Simulation summary

crystal	symmetry	system	method	remark	result	observed
BaSrCaWO6	Pc	-	DFT-r2SCAN	-	density ρ 6.29 g/cm³; formation energy with respect to competing phases 12 meV per atom; atomisation energy per atom 6.15 eV per atom	-
tetragonal La₄ZnIn₃	P4/mmm	-	DFT-r2SCAN	-	ρλ along the worst axis 27.6 ×10⁻¹⁶ Ω m²	-
monoclinic CsLaP₄O₁₂	P2₁	-	PBE+D3	-	calculated bandgap energy 5.29 eV	-
orthorhombic La₂Co₅Si₄	Fmmm	-	DFT-r2SCAN	-	volume scaling exponent of the magnetic moment 1.58; bulk modulus (K) 124 GPa	-
orthorhombic SrMgGe₂	Pnma	-	DFT-r2SCAN	-	reflectance dip wavelength 580 nm; reflectivity at the dip wavelength 40 %	-
monoclinic Ag₂B₂SeS₃	C2	at 600 K	DFT-r2SCAN	-	cutoff frequency for 50% of the phonon heat transport 57 cm-1; cutoff frequency for 90% of the phonon heat transport 369 cm-1	-
YbInBr4	P2/m	-	r2SCAN+rVV10	-	magnetic moment 0.00 μB per atom	-
SrBiCuSe3	P21/m	-	r2SCAN+rVV10	without LO-TO splitting	highest optical phonon frequency at Γ 184 cm-1	-
tetragonal Ca₂TiRh₅B₂	P4/mbm	-	DFT-r2SCAN	-	calculated bandgap energy 0.00 eV	-
tetragonal Ba₂Ca₂BiAsO	I4mm	-	r2SCAN+rVV10	-	Ba c-axis RMS displacement at 298 K 0.116 Å; rms displacement of Ba perpendicular to c at 298 K 0.103 Å; Ca c-axis RMS displacement at 298 K 0.103 Å; rms displacement of Ca perpendicular to c at 298 K 0.094 Å; Bi c-axis RMS displacement at 298 K 0.094 Å; rms displacement of Bi perpendicular to c at 298 K 0.091 Å	-
hexagonal TbRhSn	P6̄2m	-	DFT-r2SCAN	-	dimensionless electron–phonon coupling (EPC) strength λ 0.68; partial λ of the lowest three phonon branches relative to λ_tot 51 %; superconducting T_c without 4f moments 1.5 K; anisotropic-gap critical temperature with the 4f electrons treated as non-magnetic 3.3 K; superconducting transition temperature from the McMillan equation without 4f moments 1.8 K; Allen–Dynes T_c neglecting 4f magnetic moments 1.9 K	-
monoclinic LaWO₄F	C2/m	-	DFT-HSE06	-	calculated smallest direct gap 6.07 eV; calculated SOC-corrected band gap 5.97 eV; calculated lowest direct energy gap with spin–orbit effects 6.05 eV	-
tetragonal BiGaCrO₆	P4₂nm	-	DFT-r2SCAN	-	C11 255 GPa; C12 169 GPa; C13 152 GPa; C33 402 GPa; C44 56.7 GPa; C66 191 GPa	-
monoclinic silver orthovanadate	-	-	revPBE+D3	-	formation energy -0.96 eV per atom	-
tetragonal Sn₄GeSe₅	I4	valence-band holes	r2SCAN with spin–orbit coupling	The undoped crystal's own electrons and holes change the coefficient by 10 μV/K or more up to 10¹⁹ per cm³ at 600 K and up to 10²⁰ at 900 K, and the second set's often at heavier doping and lower temperature too. Those values hang on the gap, and on giving electrons and holes the same relaxation time. r2SCAN usually makes a gap too narrow. HSE06 gives these bands a gap of 0.34 eV	thermoelectric power (TEP) at 900 K with doping of 1e+18 per cubic centimetre 9 uV/K; thermoelectric power (TEP) at 900 K with doping of 1e+19 per cubic centimetre 83 uV/K; thermoelectric power (TEP) at 900 K with doping of 1e+20 per cubic centimetre 233 uV/K; thermoelectric power (TEP) at 900 K with doping of 1e+21 per cubic centimetre 105 uV/K	-
tetragonal Mn₅SbTe₂	I4/mmm	-	r2SCAN+rVV10	doubtful: it relaxed to a cell whose proportions differ from the given one's by over 8%	density of states N(E) averaged over approximately E_F ± 0.2 eV 0.677 states/eV per atom; spin polarisation near the Fermi level -29.25 %; modulus of rigidity (Hill average) 18.08 GPa; Hill-averaged Young's modulus 40.62 GPa; elastic modulus C11 38.98 GPa; elastic modulus C12 -0.81 GPa	-
rhombohedral Na₂PdI₆	R3̄	-	r2SCAN-L	-	calculated bandgap energy 0.51 eV	-
orthorhombic NaEr₄Ge₄	Pnma	-	DFT-r2SCAN	-	atomic volume 22.4 Å^3/atom	-
tetragonal Au₅NiBi	P4/mmm	-	LDA (VWN)	-	density of states N(E) averaged over approximately E_F ± 0.2 eV 0.530 states/eV per atom	-
orthorhombic LiAsF₆·H₂O	Imma	-	DFT-r2SCAN	-	electron Fröhlich parameter α_e 4.60; polaron binding energy for electrons 290 meV; e⁻ polaron eff. mass 3.1 m_e; Frohlich coupling strength for holes 13.7; average LO phonon energy 59 meV	-
tetragonal Pt₆CuGa	P4/mmm	-	DFT-r2SCAN	-	ε_1 at 633 nm -6.8; optical dielectric constant (imaginary part, 633 nm) 26	-
monoclinic RbCe(SO₄)₂·H₂O	P2₁/c	-	DFT-HSE06	-	calculated bandgap energy 4.80 eV	-
orthorhombic Y₄AsP₂Te	Cmmm	-	DFT-r2SCAN	-	calculated bandgap energy 0.00 eV	-
rhombohedral Rb₂PbBe₂F₈	R3̄m	-	DFT-r2SCAN	-	m* of holes parallel to the (001) plane 4.2 m_e; hole effective mass along c 29 m_e	-
cubic Mg₃SnO	Pm3̄m	-	vdW-DF2	-	lowest zone-center optical phonon frequency (negative if imaginary) 132.0 cm-1	-
orthorhombic CaYPd₂Si₄	Amm2	-	DFT-r2SCAN	-	shear modulus 43.9 GPa; elastic modulus 116 GPa; Poisson's ratio 0.32; density ρ 5.18 g/cm³; bulk modulus (K) 107 GPa; universal anisotropy index A^U 0.46	-
monoclinic C₆H₁₄CuN₂O₅	C2/c	-	r2SCAN+rVV10	-	magnetic moment 0.00 μB per atom	-
Fm-3m BaF2(110) on P42/mnm ZnF2(110)	-	-	r2SCAN+rVV10 with HSE06 band edges	-	hole barrier from the film into the substrate 0.0543 eV; electron barrier from the substrate into the film 2.74 eV	-
trigonal Li₄P₂S₆ (lithium hexathiohypodiphosphate)	P3̄m1	-	DFT-r2SCAN	-	n-type DOS effective mass 1.5 m_e; effective density of states in the conduction band at 300 K 4.7e+19 cm^-3; energy offset of the second conduction band from the first 0.01 eV; valence-band hole effective mass 0.81 m_e; density of states effective mass of holes 1.3 m_e; effective density of states in the valence band at 300 K 3.7e+19 cm^-3	-
orthorhombic Mg₃WN₄	Pmn2₁	W vacancy (VW)	r2SCAN with HSE06 band edges	further charges may be stable	E(3+/2+) - E_VBM 0.03 eV; E_CBM - E(3+/2+) 4.79 eV; E(2+/+) - E_VBM 1.96 eV; E_CBM - E(2+/+) 2.86 eV; E(+/0) - E_VBM 2.73 eV; E_CBM - E(+/0) 2.10 eV	-
MnP-type nickel monosilicide	Pnma	-	DFT-r2SCAN	metallic, and in good metals electrons carry most of the heat	electronic thermal conductivity LσT at 300 K (Wiedemann–Franz) 79 W m⁻¹ K⁻¹; bulk modulus divided by modulus of rigidity 1.97; longitudinal speed of sound 7.08 km/s; sound velocity v_T (shear mode) 3.90 km/s; average sound velocity 4.34 km/s; Debye temperature θ_D 566 K; theoretical minimum κ_L 1.6 W m⁻¹ K⁻¹	Debye temperature 497 K (single crystal, calorimetric, T^3 term of the low-temperature specific heat)
orthorhombic K₂TlAgBr₅	Cmc2₁	-	r2SCAN+rVV10	-	absolute local spin moment on Tl including SOC 0.20 μ_B	-